Simulation summary

trigonal Cd2Mg2SSe3 [P3m1] was studied in r²SCAN (remark: without LO-TO splitting), where its highest phonon wavenumber at q = 0 (without LO–TO splitting) equals 356 cm-1.
Within r²SCAN, rhombohedral Hg7Se3Te4 [R3m] (remark: without LO-TO splitting) is found to have a highest phonon wavenumber at q = 0 (without LO–TO splitting) of 167 cm-1.
orthorhombic MnCaSrTe3 [Cmcm] was studied in r²SCAN+rVV10 (remark: without LO-TO splitting), where its highest phonon wavenumber at q = 0 (without LO–TO splitting) equals 218 cm-1.
V2MoAu [P4/mmm] was studied in PET-OMAD-S (machine-learned potential) (remark: without LO-TO splitting), where its highest phonon wavenumber at q = 0 (without LO–TO splitting) equals 282 cm-1.
Within MACE-MPA-0 (machine-learned potential), cubic NbAlO4 [F-43m] (keeping the GaNbO4 lattice) (remark: without LO-TO splitting) is found to have a highest phonon wavenumber at q = 0 (without LO–TO splitting) of 863 cm-1.
tetragonal Zn5Zr2Sc [I4/mmm] was studied in PBEsol (remark: without LO-TO splitting), where its highest phonon wavenumber at q = 0 (without LO–TO splitting) equals 272 cm-1.
ZnTiF6 [Fm-3m] was studied in HSE06 (remark: without LO-TO splitting), where its highest phonon wavenumber at q = 0 (without LO–TO splitting) equals 687 cm-1.
Within HSE12s, tetragonal Mn2BaSb2 [I4/mmm] (remark: not the ground state; doubtful: it relaxed to a cell whose proportions differ from the given one's by over 8%; without LO-TO splitting) is found to have a highest phonon wavenumber at q = 0 (without LO–TO splitting) of 191 cm-1.
Within PBEsol, Zn4SSe2Te [I-42m] (remark: without LO-TO splitting) is found to have a highest phonon wavenumber at q = 0 (without LO–TO splitting) of 296 cm-1.
Within r²SCAN, orthorhombic Al2GaN3 [Imm2] (under biaxial strain of +1% in the (001) plane) (remark: without LO-TO splitting) is found to have a highest phonon wavenumber at q = 0 (without LO–TO splitting) of 724 cm-1.
Within r²SCAN, monoclinic Ga2SrO4 [P2_1] (remark: without LO-TO splitting) is found to have a highest phonon wavenumber at q = 0 (without LO–TO splitting) of 791 cm-1.
tetragonal In2Sr4CaBaO2 [I4/mmm] was studied in HSE06 (remark: without LO-TO splitting), where its highest phonon wavenumber at q = 0 (without LO–TO splitting) equals 304 cm-1.
Within r²SCAN, alpha-PbO2-type SnO2 [Pbcn] (under biaxial strain of +0.8% in the (001) plane) (remark: without LO-TO splitting) is found to have a highest phonon wavenumber at q = 0 (without LO–TO splitting) of 732 cm-1. Experiment gives unstrained SnO2 (rutile, P42/mnm) a highest zone-centre phonon of 779.2 cm⁻¹ (powder, Raman).
tetragonal InAuNi2 [P4/mmm] was studied in r²SCAN (remark: without LO-TO splitting), where its highest phonon wavenumber at q = 0 (without LO–TO splitting) equals 222 cm-1.
Within r²SCAN+U+rVV10, trigonal MoCl3 [P-31c] (remark: without LO-TO splitting) is found to have a highest phonon wavenumber at q = 0 (without LO–TO splitting) of 344 cm-1.
Within PBEsol, rhombohedral AgCu3SnMg [R3m] (remark: without LO-TO splitting) is found to have a highest phonon wavenumber at q = 0 (without LO–TO splitting) of 298 cm-1.
Within PET-OMat-S (machine-learned potential), hexagonal ZnO [P6_3mc] (remark: without LO-TO splitting) is found to have a highest phonon wavenumber at q = 0 (without LO–TO splitting) of 522 cm-1.
Within PBEsol, orthorhombic ordered Hf0.5Zr0.5Au [Pmmm] (remark: without LO-TO splitting) is found to have a highest phonon wavenumber at q = 0 (without LO–TO splitting) of 174 cm-1.
monoclinic Ag2SrF4 [C2/m] was studied in r²SCAN (remark: has imaginary modes; without LO-TO splitting), where its highest phonon wavenumber at q = 0 (without LO–TO splitting) equals 366 cm-1.
Within PBEsol, monoclinic VAg2CuS3Se [Cm] (remark: without LO-TO splitting) is found to have a highest phonon wavenumber at q = 0 (without LO–TO splitting) of 410 cm-1.
tetragonal Ga2ScLa [P4/mmm] (uniaxially strained by -1% along [001]) was studied in PBEsol (remark: without LO-TO splitting), where its highest phonon wavenumber at q = 0 (without LO–TO splitting) equals 202 cm-1.
tetragonal HfO2 (+2.4% (100) biaxial strain, out-of-plane dimension fixed) was studied in r²SCAN (remark: without LO-TO splitting), where its highest phonon wavenumber at q = 0 (without LO–TO splitting) equals 649 cm-1. Experiment gives unstrained HfO2 (P21/c) a highest zone-centre phonon of 773 cm⁻¹ (Raman scattering).
hexagonal Al3ZnSc2 [P6_3/mmc] was studied in PBEsol (remark: without LO-TO splitting), where its highest phonon wavenumber at q = 0 (without LO–TO splitting) equals 445 cm-1.
Within MACE-MPA-0+D3(BJ) (machine-learned potential), tetragonal ordered Cd0.6Hg0.4Se [I-4m2] (uniaxially strained by -2% along [100]) (remark: without LO-TO splitting) is found to have a highest phonon wavenumber at q = 0 (without LO–TO splitting) of 191 cm-1.
Within r²SCAN+rVV10, orthorhombic VSbSe3 [Pnma] (remark: without LO-TO splitting) is found to have a highest phonon wavenumber at q = 0 (without LO–TO splitting) of 317 cm-1.
Within PBEsol, trigonal Ti2N [P-3m1] (remark: without LO-TO splitting) is found to have a highest phonon wavenumber at q = 0 (without LO–TO splitting) of 593 cm-1.
CaAl2Si6O16 [P1] was studied in r²SCAN (remark: without LO-TO splitting), where its highest phonon wavenumber at q = 0 (without LO–TO splitting) equals 1170 cm-1.
WV2C3 [Amm2] was studied in PBEsol (remark: without LO-TO splitting), where its highest phonon wavenumber at q = 0 (without LO–TO splitting) equals 635 cm-1.
orthorhombic Hf2P2TeSe [Imm2] was studied in PET-OMat-S (machine-learned potential) (remark: without LO-TO splitting), where its highest phonon wavenumber at q = 0 (without LO–TO splitting) equals 303 cm-1.
Within r²SCAN+U+rVV10, tetragonal MnCoSe2 [P-4m2] (remark: without LO-TO splitting) is found to have a highest phonon wavenumber at q = 0 (without LO–TO splitting) of 240 cm-1.
tetragonal In2AsN [P4/mmm] (at 2 gigapascals) was studied in PBEsol (remark: without LO-TO splitting), where its highest phonon wavenumber at q = 0 (without LO–TO splitting) equals 265 cm-1.
hexagonal AlZnNb4N2 [P-6m2] was studied in PBEsol (remark: without LO-TO splitting), where its highest phonon wavenumber at q = 0 (without LO–TO splitting) equals 570 cm-1.